{"compound": "ZrSi2C3", "space_group": "Imm2", "system": "-3% uniaxial strain along [010]", "method": "vdW-DF", "atomic volume [Å3/atom]": 13}
{"compound": "L12 Pd3Ti", "system": "biaxially strained by +0.75% in the (111) plane", "method": "DFT-r2SCAN", "atomic volume [Å3/atom]": 15, "measured": "unstrained Pd3Ti (Pm-3m): volume 13.94 Å³/atom (diffraction)"}
{"compound": "AlOCl", "space_group": "Pmmn", "method": "r2SCAN+D3", "atomic volume [Å3/atom]": 15, "measured": "volume 16.71 Å³/atom (diffraction)"}
{"compound": "barium strontium zirconium oxide (BaSrZr2O6)", "space_group": "I-42m", "method": "vdW-DF3-opt1", "atomic volume [Å3/atom]": 14}
{"compound": "potassium silver telluride (K2Ag2Te3)", "space_group": "Cmcm", "method": "r2SCAN+rVV10", "atomic volume [Å3/atom]": 31}
{"compound": "SnSi3Ge4", "space_group": "R3m", "method": "BLYP", "atomic volume [Å3/atom]": 25}
{"compound": "C8H8BrNO2", "space_group": "P21", "method": "rVV10", "atomic volume [Å3/atom]": 10, "measured": "volume 10.97 Å³/atom (296 K, diffraction)"}
{"compound": "ZrMnCoPb", "space_group": "F-43m", "method": "r2SCAN+rVV10", "remark": "not the ground state; doubtful: the cells may be in different spin or electronic states, so their differences needn't come from the stated change", "atomic volume [Å3/atom]": 17}
{"compound": "chromium sulfide (Cr3S2)", "space_group": "I4/mmm", "method": "BEEF-vdW", "atomic volume [Å3/atom]": 14}
{"compound": "In2S", "space_group": "R-3m", "method": "r2SCAN+rVV10", "atomic volume [Å3/atom]": 25}
{"compound": "VBaSbO6", "space_group": "P312", "method": "DFT-PBEsol", "atomic volume [Å3/atom]": 15}
{"compound": "GaInLiAsTe2", "space_group": "Imm2", "method": "r2SCAN+rVV10", "atomic volume [Å3/atom]": 29}
{"compound": "vanadium molybdenum oxide (VMoO5)", "space_group": "P4/n", "method": "DFT-r2SCAN", "atomic volume [Å3/atom]": 13, "measured": "volume 13.30 Å³/atom (diffraction)"}
{"compound": "SrNiRhP2", "space_group": "I-4m2", "method": "DFT-r2SCAN", "atomic volume [Å3/atom]": 18}
{"compound": "NpCo2 intermetallic", "space_group": "Fd-3m", "system": "biaxially strained by +0.75% in the (001) plane", "method": "DFT (LDA)", "remark": "doubtful", "atomic volume [Å3/atom]": 13, "measured": "unstrained NpCo2 (Fd-3m): volume 14.56 Å³/atom (diffraction)"}
{"compound": "MoSiC2", "space_group": "P-4m2", "method": "SevenNet-0 (machine-learned potential)", "atomic volume [Å3/atom]": 12}
{"compound": "scandium iridium oxide (Sc2IrO6)", "space_group": "P-31m", "method": "r2SCANh", "atomic volume [Å3/atom]": 11}
{"compound": "gallium aluminum antimonide (GaAlSb2)", "space_group": "R3m", "method": "DFT-PBEsol", "atomic volume [Å3/atom]": 29}
{"compound": "Rb2PdF5", "space_group": "P4/mmm", "system": "at 7.5 GPa", "method": "DFT (LDA)", "atomic volume [Å3/atom]": 15}
{"compound": "lead sulfide (Pb2S3)", "space_group": "C2/m", "method": "rVV10", "atomic volume [Å3/atom]": 28}
{"compound": "thallium magnesium titanium chloride (TlMgTiCl6)", "space_group": "Cc", "method": "r2SCAN+U+rVV10", "atomic volume [Å3/atom]": 27}
{"compound": "Sc8Pd2Pt intermetallic", "space_group": "C2/m", "method": "DFT-r2SCAN", "atomic volume [Å3/atom]": 21}
{"compound": "silver platinum selenide (AgPt2Se4)", "space_group": "Fd-3m", "method": "DFT-r2SCAN", "atomic volume [Å3/atom]": 22}
{"compound": "K2CaCr2O8·2H2O", "space_group": "P-1", "method": "DFT-r2SCAN", "atomic volume [Å3/atom]": 13}
{"compound": "potassium silver magnesium telluride (KAgMgTe2)", "space_group": "I-4m2", "method": "r2SCAN+rVV10", "atomic volume [Å3/atom]": 30}
{"compound": "TlSbB2O6", "space_group": "Cc", "method": "DFT-r2SCAN", "atomic volume [Å3/atom]": 13}
{"compound": "YSc3Hf", "space_group": "Pmma", "method": "DFT-r2SCAN", "atomic volume [Å3/atom]": 25}
{"compound": "PtSi2O5", "space_group": "Pnma", "method": "DFT-HSE06", "atomic volume [Å3/atom]": 16}
{"compound": "rhodium antimonide (Rh5Sb)", "space_group": "Cmmm", "method": "DFT-r2SCAN", "atomic volume [Å3/atom]": 15}
{"compound": "rubidium potassium aluminum fluoride (Rb2KAlF6)", "space_group": "P-3m1", "method": "mBEEF", "atomic volume [Å3/atom]": 21}
{"compound": "GeTiO4", "space_group": "Cc", "system": "biaxially strained by -2% in the (100) plane", "method": "DFT-HSE06", "atomic volume [Å3/atom]": 21}
{"compound": "Y3Pd3Ga8 intermetallic", "space_group": "Immm", "method": "DFT-r2SCAN", "atomic volume [Å3/atom]": 18}